DFT results

Calculations on Mg3AsP [P2_1/m] with DFT-HSE06 yield an electronic contribution to the dielectric constant of 6.38, a refractive index (RI) of 2.53, a Δn of 0.105, a sub-gap reflectivity R of 0.187 and a high-frequency polarizability α∞ of 18.7 Å³ per formula unit.

With DFT-r2SCAN, we obtain for BaMgRu2O8 [P-3] a m*_DOS (electrons) of 11 m₀, a Nc at 300 K of 8.7e+20 cm⁻³, an energy distance to the next-lowest conduction band with the same spin orientation of 0.02 eV, a hole effective mass of 33 m₀, a hole DOS mass mdh of 29 m₀ and a Nv at 300 K of 3.9e+21 cm⁻³.

Calculations on the (31-1) surface of Mg2Ge2As3P [C2] with r2SCAN+rVV10 (remark: may be polar) yield a surface energy γ of 0.90 J/m^2.

With DFT-r2SCAN, we obtain for trigermanium tetranitride(001) [P2_1/m] a surface energy γ of 0.27 J/m^2.

With DFT-HSE06, we obtain for SrNiMnZn [R3m] a total magnetic moment per atom of 1.17 Bohr magnetons per atom.

With DFT-r2SCAN, we obtain for ScAgGa2 [P4/mmm] a ⟨q_Bader⟩(Sc) of 1.48 e, a ⟨q_Bader⟩(Ag) of -0.64 e and a ⟨q_Bader⟩(Ga) of -0.42 e.

Calculations on CaNiPdAs2 [I-4m2] with DFT-r2SCAN yield a 4p-projected electron count per As site in the occupied bands of 3.9 and a centroid of the occupied As 4p PDOS (EF = 0) of -4.27 eV.

Calculations on Sr6Ru3O14 [P3] with DFT-r2SCAN yield a formation energy from the elements of -2.17 eV/atom.

With r2SCAN+U, we obtain for ordered inverse spinel dilithium iron tetrachloride a volume of 20.0 Å³/atom.

Calculations on Tl2ZrI8 [C2/m] with r2SCAN+rVV10 yield an energy above the convex hull of 81 meV atom⁻¹, a cohesive energy Ec of 2.72 eV/atom, a density of 5.37 g cm⁻³ and a formation energy per atom including spin-orbit coupling of -0.663 eV/atom.

Calculations on TaRhAu2 [I-4m2] with DFT-r2SCAN yield a N(EF) with SOC of 0.52 per eV per atom.

With r2SCAN+rVV10, we obtain for P-3m1 Ta2C(10-10) on P42/nmc Nb4O5(101) a work of separation of 3.79 J/m^2, a shortest interatomic distance across the interface of 2.06 Å and a work function of Ta2C minus that of Nb4O5 of 0.57 eV.

Calculations on Na2UO2(BO3) [Cmcm] with r2SCAN+U shifted to the HSE06 gap yield a refractive index for 589 nm light polarised parallel to the a-axis of 1.85, a real part of the refractive index for E ∥ b at 589 nm of 1.73 and a refractive index n in the crystallographic c direction at λ = 589 nm of 1.73.

Calculations on Li2Fe5(PO4)4 [P-1] with r2SCAN+U yield a computed band gap Eg of 3.13 eV.

Calculations on holes in K4BeAs2 [R-3m] with r2SCAN + spin-orbit coupling (remark: The undoped crystal's own electrons and holes change the coefficient by 10 μV/K or more up to 10¹⁸ per cm³ at 900 K, and the second set's often at heavier doping and lower temperature too. Those values hang on the gap, and on giving electrons and holes the same relaxation time. r2SCAN usually makes a gap too narrow. HSE06 gives these bands a gap of 1.55 eV; The holes are so heavy that they may hop rather than move in bands, which the calculation assumes) yield a thermoelectric power (TEP) at 300 K with doping of 1e+18 per cubic centimetre of 780 uV/K, a thermoelectric power (TEP) at 300 K with doping of 1e+19 per cubic centimetre of 581 uV/K, a thermoelectric power (TEP) at 300 K with doping of 1e+20 per cubic centimetre of 383 uV/K and a thermoelectric power (TEP) at 300 K with doping of 1e+21 per cubic centimetre of 185 uV/K.

With DFT-r2SCAN, we obtain for La2SnO2 [I4/mmm] an O-site Vzz of 0.74 ×10²¹ V/m², an EFG asymmetry parameter η at the O site of 0.00, an absolute value of the nuclear quadrupole coupling constant of oxygen of 0.458 MHz and a highest-frequency O NQR line of 0.137 MHz.

Calculations on Ca5Ga6O14 [Cmc2_1] with DFT-r2SCAN yield an rms displacement of Ca along the a axis at 298 K of 0.102 Å, an rms displacement of Ca along the b axis at 298 K of 0.093 Å, an rms thermal displacement of Ca atoms parallel to c at 298 K of 0.087 Å, an rms displacement of Ga along the a axis at 298 K of 0.077 Å, an rms displacement of Ga along the b axis at 298 K of 0.075 Å and an rms thermal displacement of Ga atoms parallel to c at 298 K of 0.072 Å.

Calculations on the amorphous Al2O3–crystalline IrRu interface, with 4.5 O/nm² at the interface with DFT-r2SCAN (remark: a learned potential made the glass) yield a vacuum work function of the electrode cleaved from the insulator of 5.997 eV and an unrelaxed W_sep of 1.719 J/m^2.

Calculations on Ca2Mg5Ag5 [Pmmm] with DFT-r2SCAN yield a Ca-3d N(EF) per eV per Ca atom of 0.59 and an Ag-4d N(EF) per eV per Ag atom of 0.030.

Calculations on MoFeIrGe [F-43m] with rSCAN (remark: not the ground state) yield a volume of 13.9 Å³/atom.

Calculations on Al7P6Sb [Cm] with DFT-PBEsol yield a computed smallest direct gap of 0.468 eV.

Calculations on VFeRuSi [F-43m] with r2SCAN + spin-orbit coupling yield a magnetocrystalline anisotropy energy per unit volume of -0.45 MJ/m³ and a MAE of -0.14 meV per magnetic atom.

With r2SCAN+SOC, we obtain for YZn2Si [Amm2] a formation energy from the elements of -0.42 eV/atom.

With GW (G0W0@r2SCAN), we obtain for KNaTl2I4 [P2/m] ([100] axis strained uniaxially by +1.5%) a computed band gap Eg of 4.46 eV.

Calculations on Bi2InSe4 [R-3m] with PBEsol + spin-orbit coupling yield a SC gap of 3.6 meV, a superconducting gap spread of 20 %, a superconducting London penetration depth of 110 nm, a coherence length ξ of 6.2 nm, a phonon-enhanced Sommerfeld coefficient of 47 mJ/(K² mol of formula units) and a density of states at the Fermi level for both spins of 0.80 per eV per atom.

Calculations on crystalline MoTaC2 on amorphous ZrO2 with 7 O/nm² between them with r2SCAN with HSE06 band edges (remark: a learned potential made the glass; doubtful) yield a Schottky barrier height for holes of 3.742 eV.

Experiment gives ZnGa2O4 (Fd-3m) a Young's modulus of 227 GPa (polycrystal), a density of 6.08 g/cm³ (spinel, X-ray density) and a bulk modulus of 233 GPa (spinel). Calculations on spinel zinc gallium oxide with DFT-r2SCAN yield a modulus of rigidity of 87.2 GPa, an elastic modulus (E) of 228 GPa, a transverse contraction ratio of 0.31, a density of 6.18 g cm⁻³, a bulk modulus of 198 GPa and a universal elastic anisotropy index of 0.74.

Calculations on LaMnPd [Pnma] with DFT-PBE yield a volume of 22.3 Å³/atom.

With DFT-r2SCAN, we obtain for Ba2SiN2 [Cmce] a Ba-projected mean phonon frequency of 89 cm-1, a Si-projected mean phonon frequency of 343 cm-1 and a N-projected mean phonon frequency of 377 cm-1.

With DFT-r2SCAN, we obtain for Sr2Al3Sn [R-3m] a N(EF) with SOC of 0.43 per eV per atom.

Calculations on C6H26N4O10S2 [P-1] with r2SCAN+rVV10 yield a computed direct gap Eg^dir of 6.19 eV.

Calculations on Tl2SrO2 [R-3m] with r2SCAN+rVV10 shifted to the HSE06 gap yield a computed optical absorption onset relative to Eg of 0.27 eV, a direct absorption onset at α = 10 μm⁻¹ of 3.20 eV, a coefficient of direct absorption for 589 nm light of 0.00 per μm and a photovoltaic efficiency limit of a 0.5 μm film from direct optical transitions of 8.1 %.